r2SCAN+rVV10 predicts that tsumoite (bismuth monotelluride) has a r.m.s. amplitude of thermal vibration of Bi along the c-axis at T = 298 K of 0.137 Å, an rms thermal displacement of Bi atoms normal to the c axis at 298 K of 0.114 Å, a r.m.s. amplitude of thermal vibration of Te along the c-axis at T = 298 K of 0.115 Å and an rms thermal displacement of Te atoms normal to the c axis at 298 K of 0.103 Å.

r²SCAN predicts that Sc3CoNi2 in No. 123 has a magnitude of CQ(Ni) of 1.44 MHz and a max. NQR freq. (Ni) of 0.718 MHz.

PBEsol predicts that InAl4As4Sb in No. 44 has an E_form of -0.30 eV/atom.

r²SCAN predicts that Ti4TaPd3 in No. 47 has an antiferromagnetic transition temperature of 134 K, a mean-field ordering temperature of 339 K, a Weiss constant θ of 285 K, a width of the magnon spectrum of 414 meV and a spin-wave velocity along the fastest direction of 17 km/s.

r²SCAN gives Pd3Se2 in No. 155 a room-temperature resistivity of 26.0 micro-ohm cm.

r²SCAN gives GaAl3 in No. 139 a small-sphere absorption in water over the 400–700 nm range of 2.2 μm²/μm³ and a small-sphere absorption in water over the 700–1350 nm range of 0.94 μm²/μm³.

r²SCAN gives Cu4BiP10 in No. 160 a ρλ along the worst axis of 66.9 ×10⁻¹⁶ Ω m².

r2SCAN shifted to the HSE06 gap gives Al2Sn2S5 in No. 33 a refractive index along the a axis at 589 nm of 2.79, a refractive index along the b axis at 589 nm of 2.92 and a real part of the refractive index for E ∥ c at 589 nm of 3.06.

r²SCAN predicts that Cu3Zn2TaO6 in C2/m has a bulk modulus B0 of 143 GPa.

r2SCAN+rVV10 gives a film of orthorhombic ScGe (010) on orthorhombic CaTiO3 (010) a shortest distance across the interface of 2.11 Å and an interface dipole (ID) of -1.13 eV.

r²SCAN predicts that Y12Cu6Sn in No. 204 has a wavelength of the reflectance dip of 650 nm and a reflectance at the dip minimum of 50 %.

r²SCAN predicts that Sr4Cu2WMoO12 in No. 83 has an rms vibrational amplitude of strontium along a single axis at T = 0 K of 0.042 Å, an rms vibrational amplitude of copper along a single axis at T = 0 K of 0.039 Å, an rms vibrational amplitude of tungsten along a single axis at T = 0 K of 0.027 Å, an rms vibrational amplitude of molybdenum along a single axis at T = 0 K of 0.031 Å and an rms vibrational amplitude of oxygen along a single axis at T = 0 K of 0.060 Å.

r²SCAN gives Y2Ge2O7 in P43212 (remark: signs depend on the cell's orientation) a piezoelectric stress coefficient e14 of 0.08 C/m2.

r2SCAN with HSE06 band edges predicts that a silver-on-barium antisite defect (AgBa) in BaAg2O2 in No. 141 (in equilibrium with the phases into which the crystal would decompose) (remark: further charges may be stable) has a formation energy for EF in the middle of the band gap of 0.26 eV.

r2SCAN+rVV10 predicts that Ba3Pb2Cl10 in No. 166 has a Bader partial charge averaged over Ba sites of 1.62 e, a Bader partial charge averaged over Pb sites of 1.39 e and a Bader partial charge averaged over Cl sites of -0.76 e.

r²SCAN predicts that BaMgPd2O6 in No. 162 has a G-modulus of 39 GPa and a Young modulus of 103 GPa.

r2SCAN+rVV10 gives RbAlCl4 in Pnma a conduction-band density-of-states effective mass of 0.42 m_0, a NC (300 K) of 6.9e+18 per cm³, a CB1–CB2 separation of 0.94 eV, a hole effective mass mh* of 4.6 m_0, a mh* (DOS) of 9.0 m_0 and a Nv at 300 K of 6.8e+20 per cm³.

r²SCAN gives YAl8 in No. 62 a V/N of 18.1 Å3/atom.

r2SCAN + spin-orbit coupling gives ErBi (erbium monobismuthide) in No. 225 (remark: The undoped crystal's own electrons and holes change the coefficient by 10 μV/K or more up to 10²¹ per cm³ at 300 K, up to 10²¹ at 600 K and up to 10²¹ at 900 K, and the second set's often at heavier doping and lower temperature too. Those values, of which some even have their sign reversed, hang on the overlap, and on giving electrons and holes the same relaxation time. r2SCAN can close a real gap. In the DFT code and without spin-orbit coupling, HSE06 gives these bands no gap) a number density of carriers of each sign without doping at 300 K of 6.4e+20 per cm³, a number density of carriers of each sign without doping at 600 K of 6.5e+20 per cm³ and a number density of carriers of each sign without doping at 900 K of 6.8e+20 per cm³.

HSE06 gives CaPbGeO5 in No. 15 a calculated minimum direct band gap of 3.17 eV, a calculated band gap in the presence of spin-orbit coupling of 2.96 eV and a calculated minimum direct band gap with spin-orbit coupling of 3.19 eV.

r²SCAN gives CuAg5Au2 in Pbam a plasma energy of 7.86 eV, a root-mean-square Fermi velocity of 12.2 ×10⁵ m/s, a bulk resistivity × electron mean free path of 10.0 ×10⁻¹⁶ Ω m², a minimum plasma frequency of 7.83 eV, a largest principal value of ωp of 7.94 eV and a best-axis ρλ of 9.32 ×10⁻¹⁶ Ω m².

r²SCAN predicts that SrMg4Sc in No. 216 (+2.4% uniaxial strain along [110]) has a ρ_calc of 2.328 g/cc, a mean NN distance of 3.201 Å, a shortest center-to-vertex distance in the Sc coordination polyhedron of 3.523 Å, a maximum first-shell Sc–neighbour separation r_max of 3.787 Å and a mean lateral strain ε_lat of -0.524 %.

r²SCAN predicts that NaCa2EuF8 in I4/mmm has an average Bader volume of Na of 8.1 Å^3, an average Bader volume of Ca of 11.3 Å^3, an average Bader volume of Eu of 14.4 Å^3 and an average Bader volume of F of 14.6 Å^3.

In the lab, PbTiO3 (P4mm) shows a Debye temperature of 337 K (polycrystal, calorimetric, specific heat). PBEsol gives PbTiO3 (lead(II) titanate) in No. 11 a ΘD (elastic) of 294.2 K.